Laboratory data

| composition | cell volume V, lab-measured |
|---|---|
| Hf5AlSn3 (P63/mcm, 18 atoms per cell, powder XRD) | 368 Å³, or 20.44 Å³ per atom |
| Ba2SnSe3F2 (Pnma, Z = 4, diffraction) | 813.5 Å³, or 25.42 Å³ per atom |
| Tm3Ni2In4 (P-6, Z = 1, Guinier powder XRD) | 187.4 Å³, or 20.83 Å³ per atom |
| BaRh2 (MgCu2 type, Fd-3m, 24 atoms per cell) | 481.2 Å³, or 20.05 Å³ per atom |
| C4H12N2Cl (P21/c, 76 atoms per cell, 100 K, diffraction) | 681.6 Å³, or 8.97 Å³ per atom |
| Na2SrV4O12 (P4/nbm, Z = 2, diffraction) | 561.2 Å³, or 14.77 Å³ per atom |
| LaFeO3 (Pnma, 20 atoms per cell, powder, X-ray diffraction) | 241.8 Å³, or 12.09 Å³ per atom |
| C21H21NO (P1, 44 atoms per cell, 293 K, diffraction) | 424.2 Å³, or 9.64 Å³ per atom |
| Cs3Bi2Br9 (P-3m1, 14 atoms per cell, powder XRD) | 539.5 Å³, or 38.53 Å³ per atom |
| Ca3Al2Si3O12 (Ia-3d, 160 atoms per cell, diffraction) | 1670 Å³, or 10.44 Å³ per atom |
| Co2Si (Pnma, 12 atoms per cell, powder, Guinier X-ray diffraction) | 129.7 Å³, or 10.81 Å³ per atom |
| Rb2Se3 (Cmc21, Z = 4, crystal structure determination) | 680.4 Å³, or 34.02 Å³ per atom |
| Cs2PbCl6 (Fm-3m, 36 atoms per cell, diffraction) | 1137 Å³, or 31.57 Å³ per atom |
| YbIn2Au (Cmcm, Z = 4, diffraction) | 370.6 Å³, or 23.16 Å³ per atom |
| UCo4B4 (CeCo4B4 type, P42/nmc, 18 atoms per cell, X-ray diffraction) | 182.8 Å³, or 10.16 Å³ per atom |
| ScIr3C (filled Cu3Au type, Pm-3m, Z = 1, slightly carbon-deficient ScIr3C1-x, in equilibrium with ScIr2 and C) | 63.71 Å³, or 12.74 Å³ per atom |